Crystal	Space group	System	Theory	Remark	Result	expt.
Ca₄PBiS	I4mm, tetragonal	under an applied pressure of 1 GPa	HSE06	-	computed band gap 1.45 eV	-
C₁₄H₁₄MnN₁₀	P2₁/c, monoclinic	-	r2SCAN+rVV10	-	elastic constant (C46) 10.3 GPa	-
Ga₃AlN₂P₂	Cm, monoclinic	-0.75% [010] uniaxial strain	PET-OMat-S+D3(BJ) (machine-learned potential)	-	lowest optical phonon at the zone centre (negative if imaginary) 79.29 cm⁻¹	-
CuNbO₃F(001) surface	P1̄, triclinic	outermost layer O, subsurface O and Cu, from the bulk band edges	HSE06	-	surface ionization energy 7.80 eV	-
(Lu₀.₁Bi₀.₉)₂Sn₂O₇	Fd3̄m, cubic	randomly substituted solid solution	HSE06	The cell didn't keep the structure that is given, since the atoms of one kind of site moved 0.35 Å together, so its values are those of a distorted form	computed band gap with spin-orbit coupling 3.59 eV; computed least direct gap 4.42 eV	-
WCr4	I4/m	-	PBEsol	-	density of states within about 0.2 eV of the Fermi level 0.700 states/eV per atom	-
B2 PbS	-	free holes	HSE06 + SOC	-	Seebeck coefficient at 300 K (doping 1e+18 per cm³) 40 μV/K; Seebeck coefficient at 300 K (doping 1e+19 per cm³) 40 μV/K; Seebeck coefficient at 300 K (doping 1e+20 per cm³) 41 μV/K; Seebeck coefficient at 300 K (doping 1e+21 per cm³) 43 μV/K	-
Ba₄AuAsO	Cmcm, orthorhombic	-	r2SCAN+rVV10	-	log moment slope with log volume 1.56; hydrostatic bulk modulus 39.9 GPa	-
SrYAgS₃	C2/m, monoclinic	-	HSE06 + SOC	-	undoped Seebeck coefficient with scattering by density of states (900 K) -688 μV/K	-
CaO2	C2/c	-	evGW@r2SCAN	-	computed smallest direct gap 7.458 eV	-
NaYO₂	C2/c, monoclinic	free holes	r2SCAN + SOC	-	Seebeck coefficient at 900 K (doping 1e+18 per cm³) 877 μV/K; Seebeck coefficient at 900 K (doping 1e+19 per cm³) 679 μV/K; Seebeck coefficient at 900 K (doping 1e+20 per cm³) 480 μV/K; Seebeck coefficient at 900 K (doping 1e+21 per cm³) 284 μV/K	-
Tl₂VBr₅	Cmcm, orthorhombic	-	r2SCAN+U+rVV10	-	energy above hull 27 meV/atom; density 5.57 g/cm³; formation energy with spin-orbit coupling -0.936 eV/atom	-
In₂TeS₂	I4₁md, tetragonal	absolute temperature 600 K	r2SCAN+rVV10	-	cubic forces at classical thermal displacements percent of harmonic 28; four phonon percent of heat carrying phonons scattering 31; tunnelling percent of conductivity 14	-
HfNb3O6	R-3	(3-1-21) surface	r2SCAN	-	surface energy 1.31 J/m2	-
fluorite-type NiSi₂	-	-	CHGNet 0.3.0 (machine-learned potential)	-	lowest optical phonon at the zone centre (negative if imaginary) -172.4 cm⁻¹	-
BiCmO₂Cl₂	P4mm, tetragonal	-	r2SCAN	-	energy above hull 0.0 meV/atom; cohesive energy 4.73 eV/atom; density 8.41 g/cm³; net moment 0.00 μB per formula unit; formation energy with spin-orbit coupling -2.252 eV/atom	-
Cd₂Zn₃S₂Te₃	R3m, rhombohedral	+2% equibiaxial strain in (0001), other strain components zero	HSE06	-	computed band gap 1.04 eV	-
W₂Ru₅Ni	Amm2, orthorhombic	(001) plane strained biaxially by +2%	PBEsol	-	energy relative to the unstrained cell 20.16 meV/atom; mean in-plane stress, positive in tension 11.48 GPa	-
La₆PdGa₂	P6̄2m, hexagonal	-	r2SCAN	-	density 6.70 g/cm³; energy above competing phases 25 meV/atom; cohesive energy 4.21 eV/atom; states at Fermi level 0.65 per eV per atom	-
Li₂Y₁₄IrO₁₄I₁₈Cl	P1̄, triclinic	-	r2SCAN	-	shear modulus 21 GPa; Young's modulus 50 GPa	-
Be₂SnGeAs₄	I4̄, tetragonal	absolute temperature 600 K	r2SCAN	-	frequency below which heat is carried (50%) 53 cm-1; frequency below which heat is carried (90%) 126 cm-1	-
IrO₂(100) deposited on AlAs(110)	-	-	r2SCAN+rVV10	-	shortest distance across 1.74 Å; interface dipole 1.19 eV	-
V₂Mn₃Al	P3̄m1, trigonal	-	r2SCAN	-	redness a* less yellowness b* -2.3	-
Cs5Cu3I2Cl6	Cmcm	-	r2SCAN+rVV10	-	electrons per atom (filled shells, Cs 5p) 6.0; band centre from the valence band top (filled shells, Cs 5p) -8.41 eV; electrons per atom (filled shells, Cu 3d) 9.9; band centre from the valence band top (filled shells, Cu 3d) -0.93 eV; electrons per atom (filled shells, I 5p) 5.5; band centre from the valence band top (filled shells, I 5p) -3.19 eV	-
face-centered cubic Ni	-	(110) plane strained biaxially by +0.5%	PBEsol+SOC	-	density of states within about 0.2 eV of the Fermi level 1.684 states/eV per atom; largest spin moment on one atom 0.607 μB; largest orbital moment on one atom, in size 0.045 μB	unstrained Ni (Fm-3m): ordered moment 0.6 μB (for Ni, reduced to saturation at 0 K)
Y₄Bi₃Se	Cmmm, orthorhombic	-	r2SCAN+rVV10	-	nearest neighbours (Y–Se) 3.03 Å; nearest neighbours (Y–Bi) 3.08 Å	-
NiV₂O₆	C2/c, monoclinic	-	r2SCAN+U and HSE06	-	electronic permittivity 4.09; ionic permittivity 4.43; refractive index 2.02; birefringence 0.090; reflectance below the gap 0.114; electronic polarisability 14.3 Å³ per formula unit	-
argyrodite-type Ag₈SiS₆	Pna2₁, orthorhombic	-	r2SCAN	-	mean Bader basin volume (Ag) 19.2 Å³; mean Bader basin volume (Si) 5.8 Å³; mean Bader basin volume (S) 23.1 Å³	-
InAlPBi	P3m1, trigonal	lattice parameters set to InAlPSb values	PBEsol	-	bulk modulus 64 GPa	-
Ta₄AlC₃(0001)/FeBO₃(0001) contact	-	-	r2SCAN+rVV10 with HSE06 band edges	this method failed a lab check: a barrier's change between two metals on one substrate	electron barrier 0.99 eV; hole barrier 2.74 eV	-
Rb₃P	P6₃/mmc, hexagonal	-	r2SCAN+rVV10 shifted to the HSE06 gap	-	computed onset above band gap 0.24 eV; onset of direct absorption at 10 per μm 1.75 eV; direct absorption at 589 nm 19 per μm; efficiency of an ideal solar cell 0.5 μm thick by direct absorption 12.4 %	-
La₂NiCuZn₄	Amm2, orthorhombic	-	r2SCAN	-	field gradient Vzz (Ni) 9.84 ×10²¹ V/m²; field gradient's asymmetry (Ni) 0.20; quadrupole coupling size (Ni) 38.5 MHz; highest NQR line (Ni) 19.4 MHz; field gradient Vzz (Cu) 8.67 ×10²¹ V/m²; field gradient's asymmetry (Cu) 0.06	-